DFT results

Crystal  Symmetry  Method  HSE06 equilibrium volume at room temperature with phonon contributions [Å^3/atom]  Fraction of the positive expansion contribution compensated by NTE modes (mode Grüneisen parameter γ_i < 0) at room temperature, calculated with HSE06 [%]  Lattice thermal expansion coefficient (1/a)(da/dT) at room temperature using HSE06 [ppm/K]  HSE06 α_b at room temperature [ppm/K]  HSE06 linear thermal expansivity parallel to c at room temperature [ppm/K]  Minimum linear thermal expansion coefficient over all directions at room temperature (HSE06) [ppm/K]  measured
SrIn2O4  Pnma  first-order quasi-harmonic phonons in HSE06 (with r²SCAN's k-mesh correction)  13.39  0.00  12.7  8.4  7.8  7.8  volume 13.10 Å³/atom (diffraction)